| Formula | Symmetry | System | Functional | Remark | Result | measured |
|---|---|---|---|---|---|---|
| RbCuMnCl5 | #15 | - | r2SCAN+U+rVV10 | - | n-type DOS effective mass 2.5 mₑ; effective conduction band density of states (300 K) 9.8e+19 cm^-3; energy offset of the next same-spin conduction band 0.00 eV; spin splitting between the conduction band edges 3.53 eV; hole effective mass m_h* 0.91 mₑ; valence-band density-of-states effective mass 1.5 mₑ | - |
| β-Al0.75In0.5Ga0.75O3/β-In0.25Ga1.75O3 on β-In0.25Ga1.75O3(010) | - | - | a dielectric-dependent hybrid + SOC | this method failed a lab check: barrier for holes | barrier height for holes going from β-Al0.75In0.5Ga0.75O3 to β-In0.25Ga1.75O3 0.043 eV | - |
| Mg6Cu2In | #71 | - | r²SCAN | - | ⟨q_Bader⟩(Mg) 1.37 e; ⟨q_Bader⟩(Cu) -2.74 e; ⟨q_Bader⟩(In) -2.76 e | - |
| perovskite strontium germanate | - | CB electrons | HSE06 + SOC | - | maximum S²σ/τ at 300 K 1.8 ×10¹⁰ W/(m K² s); maximum S²σ/τ at 600 K 5.1 ×10¹⁰ W/(m K² s); maximum S²σ/τ at 900 K 9.3 ×10¹⁰ W/(m K² s) | - |
| Cs2CuO2 | #191 | - | r2SCAN+U+rVV10 | - | mean atomic volume 30.3 Å3/atom | Cs2CuO2 (I4/mmm): volume 23.03 Å³/atom (diffraction) |
| a-Ta2O5-TiO2 (molar ratio 81.8:18.2) | - | - | r²SCAN | a learned potential made the glass | static k value 19.635 | - |
| C14H12Cl3N5Os | #15 | - | r2SCAN+rVV10 | - | E_coh with spin-orbit coupling 4.98 eV/atom | - |
| SnSbTe3 | #11 | atomically thin sheet, layer number N = 1 | r2SCAN+rVV10 | - | cleavage energy E_cl 0.35 J m-2 | - |
| CuAlGeTe4 | #82 | - | HSE06 | - | computed E_g (direct) 1.33 eV; computed energy gap including spin-orbit interaction 0.53 eV; computed SOC-corrected minimum direct gap 1.05 eV | - |
| TmSCl | #59 | - | r2SCAN+rVV10 | - | effective mass of electrons in the layer plane 0.70 mₑ; n-type DOS effective mass 0.89 mₑ; effective conduction band density of states (300 K) 2.1e+19 cm^-3; energy offset of the second conduction band from the first 0.09 eV; hole effective mass m_h* 0.81 mₑ; m_h* (∥ layers) 0.54 mₑ | - |
| B5N4P | #82 | +0.8% strain applied along the [001] axis | r²SCAN | - | ⟨ε_⊥⟩ -0.146 % | - |
| Rb2SBr4 | I4/mmm | +4.5% shear strain between [100] and [001] | GGA-PBEsol | doubtful: two programs disagree under PBEsol | hole eff. mass (directional harmonic avg.) 5.054 mₑ | - |
| α-Ga2O3 (0001) with a ZrB12 overlayer | - | - | r2SCAN with HSE06 band edges | this method failed its lab check | n-SBH 1.17 eV; p-SBH 3.46 eV | - |
| Ca4YPd5 | #123 | - | r²SCAN | - | width of the photon-energy range with hyperbolic dispersion 0.00 eV; interband ε_2 averaged over 800–2500 nm 37 | - |
| Mg2NiO3 | #12 | at T = 600 K | r2SCAN+U | - | intragrain lattice thermal conductivity along a for a grain size of 100 nm 8.1 W/m·K; lattice thermal conductivity along the b axis within a single 100 nm grain 7.5 W/m·K; c-axis lattice thermal conductivity of a single 100 nm grain 7.2 W/m·K | - |
| Mg3Zn2In2 | #12 | - | r²SCAN | - | partial DOS of Zn 3d states at E_F per eV and Zn atom 0.006; partial DOS of In 5s states at E_F per eV and In atom 0.085; partial DOS of In 5p states at E_F per eV and In atom 0.45 | - |
| Sr3MgSn3 | #12 | - | r²SCAN | - | mass per unit volume 4.66 g/cm3; decomposition energy (negative if stable) 26 meV atom⁻¹; cohesive energy of the solid 3.12 eV/atom; density of states at the Fermi energy 0.23 per eV per atom | - |
| RbKMnSe2S | #12 | - | r2SCAN+rVV10 | - | minimum manganese–sulfur bond distance d_min 2.21 Å; minimum manganese–selenium bond distance d_min 2.26 Å; minimum potassium–selenium bond distance d_min 3.22 Å; minimum rubidium–selenium bond distance d_min 3.46 Å | - |
| Al (100) (Fm-3m) on a LiF (100) (Fm-3m) substrate | - | - | r2SCAN+rVV10 | this method failed a lab check: work of separation | W_sep 0.295 J m-2 | - |
| Sr4ZnCdBi4 | #8 | (001)-plane biaxial strain: +2.4% | MACE-MPA-0 (machine-learned potential) | - | lowest q = 0 optical phonon frequency ν_opt (minus sign if imaginary) 38.01 cm-1 | - |
| Co2NiAg | I4/mmm | - | GGA-PBEsol | - | total magnetic moment per atom 0.99 μB/atom | - |
| L12 Pt3Ag | - | +1% strain along the [110] axis, no transverse cell relaxation | LDA | - | Fermi velocity averaged over the Fermi surface 4.121 10⁵ m/s | - |
| molybdenum phosphide | #187 | +2.4% strain along the [1-100] axis, no transverse cell relaxation | HSE06 | - | lowest q = 0 optical phonon frequency ν_opt (minus sign if imaginary) 401.3 cm-1 | - |
| silver dimolybdate | #2 | Ta at the Mo position (TaMo), 2i position, fractional coordinates 0.24, 0.73, 0.04 | DD-RSH-CAM | further charges may be stable | (-/+) level relative to the valence band maximum 1.18 eV; (-/+) level's depth below the conduction band minimum 2.89 eV | - |